With r2SCAN meta-GGA, we obtain for Ba3CaLa2Cu6O13 (space group Cm) a hole mass (along a) of 0.74 m_e, a hole mass (along b) of 1.1 m_e and a hole mass (normal to the ab plane) of 20 m_e.
Calculations on WRuCoAl (space group Pmmm) with DFT (PBEsol) yield a formation energy of -0.17 eV per atom.
Calculations on Hf3TaC4 (space group Cmmm, #65) with r2SCAN meta-GGA yield a bulk modulus of 270 GPa.
Calculations on cinnabar (mercuric sulfide) (space group P3_221, #154) with DFT-LDA yield a volume of 21.8 Å³ per atom. In the lab, it shows a volume of 23.55 Å³/atom (diffraction).
Calculations on In2Ga5Al (space group P-1, #2) with r2SCAN meta-GGA yield a colour CIELAB (L*) of 93, a colour CIELAB (a*) of 0.00, a colour CIELAB (b*) of -1 and a colour CIELAB (C*) of 1.
With HSE06 hybrid DFT, we obtain for Ac2TcO5 (space group I4/m) a theoretical least direct gap of 1.96 eV, a theoretical band gap with spin-orbit coupling of 1.88 eV and a theoretical least direct gap with spin-orbit coupling of 1.93 eV.
With r2SCAN meta-GGA, we obtain for CoRhP (space group P4/nmm, #129) a states at the Fermi level per eV per atom of its element (Co 3d) of 0.91, a states at the Fermi level per eV per atom of its element (Rh 4d) of 0.57 and a states at the Fermi level per eV per atom of its element (P 3p) of 0.11.
With DFT (PBEsol), we obtain for La4Sc (space group R-3m, #166) (at 1.5 gigapascals) a lowest optical phonon at the zone centre (negative if imaginary) of 28.63 cm⁻¹.
With r2SCAN meta-GGA, we obtain for Y4SiAs2S (space group P2/m, #10) a states at the Fermi level of 0.12 per eV per atom.
Calculations on Au2AgIn (space group I-4m2, #119) with r2SCAN meta-GGA yield an elastic constant (C11) of 133 GPa, an elastic constant (C12) of 118 GPa, an elastic constant (C13) of 101 GPa, an elastic constant (C33) of 130 GPa, an elastic constant (C44) of 27.1 GPa and an elastic constant (C66) of 41.0 GPa.
Calculations on Ce2(CN2)NCl (space group Cmmm, #65) with r2SCAN meta-GGA yield an energy above hull of 0.0 meV/atom, a cohesive energy of 6.01 eV/atom and a density of 5.01 g/cm³.
Calculations on wadsleyite (dimagnesium silicate) (space group Imma, #74) (ε_biax = +2.4% in the (001) plane) with HSE06 hybrid DFT yield a theoretical smallest direct gap of 6.379 eV. Experimentally, unstrained Mg2SiO4 (forsterite, Pnma) has a band gap of 8.4 eV (single crystal).
With r2SCAN meta-GGA, we obtain for Sr6SnO8 (space group Fm-3m, #225) a rms displacement along one axis at 298 K (Sr) of 0.082 Å, a rms displacement along one axis at 298 K (Sn) of 0.062 Å and a rms displacement along one axis at 298 K (O) of 0.083 Å.
With PET-OMat-S (machine-learned potential), we obtain for Ga4PAsSb2 (space group Cm, #8) (sheared by +4.5% between the [001] and [010] axes) an energy relative to the unstrained cell of 5.529 meV/atom and a shear stress of 1.532 GPa.
Calculations on F at the Te position (F_Te) in Zn4TeSe3 (space group P-43m, #215) with r²SCAN+rVV10 with HSE06 band edges yield a zero phonon line (hole capture at charge -1) of 1.22 eV, a relaxation energy (hole capture at charge -1) of 0.57 eV, a mean phonon energy (hole capture at charge -1) of 22 meV, a lower bound on the Huang Rhys factor (hole capture at charge -1) of 26.4, a classical barrier to nonradiative capture (hole capture at charge -1) of 0.19 eV and an emission peak if radiative (hole capture at charge -1) of 0.65 eV.
With r2SCAN meta-GGA, we obtain for YbSi2 (ytterbium disilicide) (space group I4_1/amd, #141) a unscreened plasma energy of free electrons of 3.23 eV, a least unscreened plasma energy over polarisations of 3.08 eV, a lowest plasmon of 15.88 eV, a plasmonic quality −ε1/ε2 at 633 nm of 0.23, a sunlight absorbed by an opaque piece of 41 % and a daylight through a 10 nm film of 25 %.